Computed values

With hybrid DFT (HSE06), we obtain for Ac$_3$FeGa$_2$O$_9$ [P-3m1] a theoretical smallest direct band-gap energy E$_g$,dir of 3.51 eV and a theoretical band gap with SOC of 3.46 eV.
Calculations on NaLaEuH$_6$ [P3] with hybrid DFT (HSE06) yield a theoretical smallest direct band-gap energy E$_g$,dir of 1.78 eV.
When PtO2 (P-3m1) is measured, the band gap is 1.3 eV (film, optical). Calculations on PtO$_2$ [R-3m] with hybrid DFT (HSE06) yield a theoretical smallest direct band-gap energy E$_g$,dir of 3.61 eV, a theoretical band gap with SOC of 3.19 eV and a theoretical smallest direct gap including spin–orbit coupling (SOC) of 3.63 eV.
When ZnMn2O4 (spinel, I41/amd) is measured, the band gap is 1.7 eV (p-type). With hybrid DFT (HSE06), we obtain for ZnMn$_2$O$_4$ [Cm] a theoretical smallest direct band-gap energy E$_g$,dir of 2.23 eV.